theta-Al2O3, F–F defect pair (FO–FO) by PBE0 -> trap level Et − Ev (0/+2) 5.69 eV, trap level Et − Ev (-1/0) 6.56 eV, trap level Et − Ev (-2/-1) 6.85 eV
BaMg2PtIn (space group I4mm) by r²SCAN -> stiffness coefficient c11 59.7 GPa, stiffness coefficient c12 34.5 GPa, stiffness coefficient c13 43.4 GPa, stiffness coefficient c33 66.3 GPa, stiffness coefficient c44 22.5 GPa, stiffness coefficient c66 13.9 GPa
Hf(0001) in contact with B-terminated ZrB2(0001) (aluminium diboride type) by r2SCAN+rVV10 -> ideal work of separation (W_sep) 8.25 J/m2, work of adhesion (limited to the metal's work of cohesion) 4.33 J/m2, θc 0 degrees, interfacial separation 1.67 Å
Mg2CdZnTe4 (space group P-4m2), at 3 GPa by rSCAN -> calculated minimum direct energy gap 2.189 eV
Ba2Gd(BO3)2Cl (space group P21/m, no. 11) by r²SCAN -> per-axis rms displacement of Ba atoms from equilibrium at 298 K 0.102 Å, per-axis rms displacement of Gd atoms from equilibrium at 298 K 0.074 Å, per-axis rms displacement of B atoms from equilibrium at 298 K 0.086 Å, per-axis rms displacement of O atoms from equilibrium at 298 K 0.109 Å, per-axis rms displacement of Cl atoms from equilibrium at 298 K 0.146 Å
K3SbO (space group P3m1, no. 156) by HSE06 -> calculated Eg (direct) 1.44 eV
CaCd2P2 (space group P-3m1, no. 164) by r²SCAN -> me* 0.18 mₑ
Al (space group Fm-3m, no. 225) by LDA (remark: doubtful: the k-mesh, or the interpolation on it, may be too coarse) -> mean density of states in a window of roughly ±0.4 eV centred on EF 0.407 states/eV per atom
Mo impurity in Pd at T = 500 K by r²SCAN -> free energy change per solute atom on segregation from the bulk to grain boundaries -0.216 eV, segregation energy at the most favourable site -0.500 eV, lattice volume expansion per solute atom -0.662 Å3
TiTa6Nb2 (space group P-3m1) by HSEsol -> calculated energy gap 0.00 eV
Au6Cu (space group P4/mmm, no. 123) by HSE06 -> lowest zone-center optical phonon frequency (negative if imaginary) 52.32 cm⁻¹
Tl2Mn2ZrSe4 (space group C2/m, no. 12) by HSE06 -> calculated Eg (direct) 0.30 eV
Fm-3m SrSe(100) on P-4m2 InGaSb2(100) [zincblende (110)], fit 2 by r2SCAN+rVV10 -> separation work 0.452 J/m2, minimum distance across the interface d_min 2.82 Å, interfacial dipole -1.05 eV
Cs5SiAs3 (space group Pnma, no. 62) by r2SCAN+rVV10 -> B/G ratio 2.14, longitudinal acoustic velocity 2.54 km s⁻¹, transverse acoustic velocity 1.36 km s⁻¹, Debye velocity 1.52 km s⁻¹, T_Debye 135 K, minimum lattice thermal conductivity 0.26 W/m-K
Ni2O(SO4) (space group I41/amd, no. 141) by r2SCAN+U -> ab-plane effective electron mass 4.1 mₑ
TaNb5Ir2 (space group P-4m2) by r²SCAN -> calculated band gap including spin-orbit coupling 0.00 eV
ordered MgGeSe1.5Te1.5 (space group Cm, no. 8), biaxially strained by -2% in the (001) plane by LDA -> mean density of states in a window of roughly ±0.2 eV centred on EF 0.167 states/eV per atom
PtSnO4 (space group I41md, no. 109), for T = 600 K by r²SCAN -> median phonon mean free path for heat conduction 25 nm, median vg of heat-carrying phonons 3.3 km s⁻¹, median τph (heat carriers) 6.3 ps
LiPrO2 (space group P21/c, no. 14), Zr-for-Pr substitution (ZrPr), at the allowed chemical potentials that minimize its formation energy by r2SCAN with HSE06 band edges (remark: further charges may be stable) -> E_form at the VBM (q = +1) -2.88 eV, E_form at the VBM (q = 0) 1.26 eV, E_form at the VBM (q = -1) 6.41 eV
MnV2O4 (space group Fd-3m) by r²SCAN (remark: the magnetic order is undecided) -> magnetisation μ0M 0.46 T; vs experimental value: saturation moment per atom 0.293 μB (spinel)
Ca4AlP (space group P2/c) by r²SCAN -> real part of the dielectric function at 633 nm -0.01, absorptive part ε2 of the complex permittivity for 633 nm light 7.8
BaRhPt2Ga4 (space group R-3m, no. 166) by r²SCAN -> avg. Bader charge (Ba) 1.22 e, avg. Bader charge (Rh) -0.52 e, avg. Bader charge (Pt) -1.21 e, avg. Bader charge (Ga) 0.43 e
SnBiAs2 (space group R-3m) by r2SCAN+rVV10 -> formation enthalpy -0.03 eV atom⁻¹
BaCdAsF (space group P4/nmm, no. 129) by r²SCAN -> frequency ω of the strongest infrared-active mode 123 cm⁻¹, IR intensity of the most intense mode 462 km/mol, infrared intensity sum 1244 km/mol, highest LO frequency of the IR-active modes 327 cm⁻¹
AcOCl (space group P4/nmm), (100) surface, 4.2 Å film by r²SCAN -> surface EA 1.78 eV
Hf2FeCu (space group P4/mmm), (110) surface, 6.6 Å film by PBEsol -> magnetization M 0.00 Bohr magnetons per atom
(310)-oriented TbNi2B2 surface (space group C2/c, no. 15), top layer NiB2, then Tb by r²SCAN -> surface energy γ 2.15 J/m2
TiRh3 (space group Pm-3m) by PBE0 -> a-axis lattice constant 3.803 Å; vs experimental value: a = 3.821 Å (AuCu3 type)
HfPd6Zn5 (space group Cmmm, no. 65) by r²SCAN -> mean density of states in a window of roughly ±0.4 eV centred on EF 0.312 states/eV per atom
antifluorite K2O (space group Fm-3m, no. 225) by HSE06 -> mean atomic volume 21.8 Å3/atom; vs experimental value: volume 22.22 Å³/atom (diffraction)
monoclinic LiYO2 by r²SCAN -> per-axis rms displacement of Li atoms from equilibrium at 298 K 0.129 Å, per-axis rms displacement of Y atoms from equilibrium at 298 K 0.067 Å, per-axis rms displacement of O atoms from equilibrium at 298 K 0.082 Å
GaCrTeO6 (space group P42nm, no. 102) by r2SCAN+U -> ΔE to next VB (same spin) 0.00 eV